Calculated properties

formula; space group; system; theory; remark; result; observed
Cu2CdGeS4; I-42m; -; MS0; doubtful: it includes the strain energy of another functional's geometry; enthalpy of formation -0.41 eV per atom; -
K2Pu2HfSe6; C2/m; -; r²SCAN+rVV10; -; "formation energy relative to the convex hull 20 meV/atom; cohesive energy per atom 4.66 eV per atom; density 6.01 g/cm3"; -
orthorhombic W2O3(PO4)2; #62; carbon substitutional on oxygen, Wyckoff 4c, x = 0.33, y = 0.25, z = 0.52, in the chemical potential limit that most favors the defect; r²SCAN with HSE06 band edges; further charges may be stable; "formation energy (charge +2, Fermi level at VBM) -0.36 eV; formation energy (charge +1, Fermi level at VBM) 2.18 eV; formation energy (charge 0, Fermi level at VBM) 5.26 eV; formation energy (charge -1, Fermi level at VBM) 9.34 eV"; -
hexagonal Sc6FeAl2; #189; -; DFT (r2SCAN); -; "density 3.30 g/cm3; formation energy with respect to competing phases 73 meV/atom; cohesive energy per atom 4.22 eV per atom; N(EF) 0.78 per eV per atom"; -
tetragonal RhPd6Ag; #123; -; DFT (r2SCAN); -; "logarithmic derivative of the magnetic moment with respect to volume 0.67; bulk modulus 175 GPa"; -
monoclinic Ba2Pt5Si4; #12; -; DFT (r2SCAN); -; Fermi-level DOS including spin-orbit effects 0.45 per eV per atom; -
C6H20Cl2N4O4S; C2/c; -; hybrid DFT (HSE06); -; theoretical bandgap energy 5.75 eV; -
Rb2TiMoN4; I-4; -; DFT (r2SCAN); -; theoretical bandgap energy 1.73 eV; -
trigonal Te2Se; #164; -; hybrid DFT (HSE06); -; theoretical Eg^SOC 0.00 eV; -
cubic Mg3HgTe4; #215; nitrogen substitutional on tellurium, in the growth regime where the defect forms most readily; r²SCAN+rVV10 with HSE06 band edges; -; "formation energy (charge +3, Fermi level at VBM) 2.91 eV; formation energy (charge +2, Fermi level at VBM) 3.18 eV; formation energy (charge +1, Fermi level at VBM) 3.16 eV; formation energy (charge 0, Fermi level at VBM) 3.32 eV; formation energy (charge -1, Fermi level at VBM) 3.75 eV"; -
rhombohedral Sc4Ir2Mg; #166; -; DFT (r2SCAN); -; atomic volume 19.8 Å^3/atom; -
CsBiSnCl6; P312; -; r²SCAN+rVV10; -; electron band mass 0.96 m₀; -
monoclinic CaB5O8(OH)·H2O; #14; beryllium substitutional on boron, Wyckoff position 4e at (0.09, 0.15, 0.55); r²SCAN+rVV10 with HSE06 band edges; further charges may be stable; "zero-phonon line for electron capture in charge state 0 6.02 eV; E_rel (e⁻ capture at q = 0) 1.88 eV; avg. phonon energy (e⁻ capture at q = 0) 105 meV; classical energy barrier to non-radiative electron capture by the defect in charge state 0 2.28 eV; luminescence band maximum for radiative capture of an electron by the defect with charge 0 4.14 eV; 300 K emission peak width (FWHM) for capture of a CBM electron by the 0 charge state 1.07 eV"; -
amorphous BaO–Bi2O3–SiO2 (10.6 mol% BaO, 42.3 mol% Bi2O3, 47.1 mol% SiO2); -; -; r²SCAN+rVV10; "a learned potential made the glass; this method failed its lab check; its conductivities tend to be low"; 600 K thermal conductivity by the Allen-Feldman (AF) method 0.510 W m⁻¹ K⁻¹; -
rhombohedral BaZn6Ga12; #166; -; DFT (r2SCAN); -; "lightness in the CIE L*a*b* color space 93; CIELAB red-green coordinate a* 0.00; b* coordinate in CIELAB colour space 2; C* 2"; -
monoclinic Zn2As2O7 (zinc pyroarsenate); #15; molybdenum substitutional on arsenic, Wyckoff position 8f (0.07, 0.48, 0.87); r²SCAN with HSE06 band edges; -; "trap level Et − Ev (+1/0) 3.20 eV; trap depth Ec − Et (+1/0) 0.99 eV"; -
monoclinic U2Mn2C3; #12; -; DFT (r2SCAN); -; "real part of the dielectric function at 633 nm -0.23; imaginary part of the dielectric constant at a wavelength of 633 nm 25"; -
orthorhombic Sr2Pd2Zn; #71; -; DFT (r2SCAN); -; DOS(EF) 0.46 per eV per atom; -
orthorhombic TiPSe; #71; -; r²SCAN+rVV10; -; enthalpy of formation -1.09 eV per atom; -
tetragonal Pt4SeS3; #115; -; DFT (r2SCAN); -; "band gap pressure coefficient 18.8 meV/GPa; theoretical ∂Eg/∂(ln V) -2.42 eV; theoretical derivative of the smallest direct gap with respect to ln V -2.42 eV; bulk modulus 128 GPa"; -
Sr2PdTiO6; P21/c; -; DFT (r2SCAN); -; "out-of-plane (⊥ ab) electron effective mass m* 0.31 m₀; electron mass parallel to the a-axis 0.51 m₀; electron effective mass along the b axis 0.52 m₀"; -
triclinic Fe2Ti3W(PO4)6; #1; -; r²SCAN+U; -; "formation energy relative to the convex hull 22 meV/atom; density 3.73 g/cm3"; -
monoclinic Tl2Ni(SO4)2·6H2O; #14; -; r²SCAN+U; -; "RMS atomic displacement (H, a axis, 298 K) 0.190 Å; u_rms(H) along b at 298 K 0.191 Å; H c-axis RMS displacement at 298 K 0.185 Å; RMS atomic displacement (S, a axis, 298 K) 0.143 Å; u_rms(S) along b at 298 K 0.133 Å; S c-axis RMS displacement at 298 K 0.129 Å"; -
rhombohedral Rb2Na2HgAs2; #166; -; r²SCAN+rVV10; -; "effective mass of electrons in the (001) plane 0.28 m₀; effective mass of electrons along the crystallographic c axis 0.27 m₀"; -
monoclinic TeSe2; #4; holes; r²SCAN + SOC; The undoped crystal's own electrons and holes change the coefficient by 10 μV/K or more up to 10¹⁸ per cm³ at 900 K, and the second set's often at heavier doping and lower temperature too. Those values hang on the gap, and on giving electrons and holes the same relaxation time. r2SCAN usually makes a gap too narrow. HSE06 gives these bands a gap of 1.25 eV; "maximum PF/τ at 300 K 12 ×10¹⁰ W/(m K² s); maximum PF/τ at 600 K 31 ×10¹⁰ W/(m K² s); maximum PF/τ at 900 K 47 ×10¹⁰ W/(m K² s)"; -
orthorhombic InGe2Te3; #71; -; DFT (r2SCAN); -; atomic volume 27.9 Å^3/atom; -
monoclinic GdTmCl6; #5; -; r²SCAN+rVV10; -; "density of states effective mass for electrons 31 m₀; NC (300 K) 4.3e+21 per cm³; separation between the lowest conduction band and the next one of the same spin 0.04 eV; opposite-spin CB edge relative to the overall CB minimum 0.79 eV; hole effective mass 1.8 m₀; in-plane hole effective mass m*h,∥ 4.2 m₀"; -
monoclinic FeGa2(PO4)3; #5; -; r²SCAN+U and HSE06; signs depend on the cell's orientation; "piezoelectric strain tensor component d14 1.7 pC/N; piezoelectric strain tensor component d16 -8.8 pC/N; piezoelectric strain tensor component d21 -5.0 pC/N; piezoelectric strain tensor component d22 5.7 pC/N; piezoelectric strain tensor component d23 0.0 pC/N; piezoelectric strain tensor component d25 0.1 pC/N"; -
Ca5Cu2; C2/c; -; DFT (r2SCAN); metallic, and in good metals electrons carry most of the heat; "bulk modulus divided by modulus of rigidity 2.41; P-wave velocity VP 4.07 km/s; transverse speed of sound 2.11 km/s; Debye sound velocity vD 2.36 km/s; Debye temperature TD 223 K; minimum lattice thermal conductivity 0.47 W m⁻¹ K⁻¹"; -
tetragonal Mg2Ir5ZnP2; #127; -; DFT (r2SCAN); -; "Zn quadrupolar coupling magnitude 1.53 MHz; highest pure quadrupole resonance frequency of zinc 0.458 MHz; P-site Vzz -2.42 ×10²¹ V/m²; asymmetry parameter of the electric field gradient at P 0.64"; -
rock-salt germanium monoselenide; #225; under 2 GPa pressure; DFT-LDA; -; compression modulus 80 GPa; GeSe (Pnma) at ambient pressure: bulk modulus = 37.9 GPa
orthorhombic PbCuO2Cl; #63; -; DFT (r2SCAN); -; atomic volume 17.9 Å^3/atom; -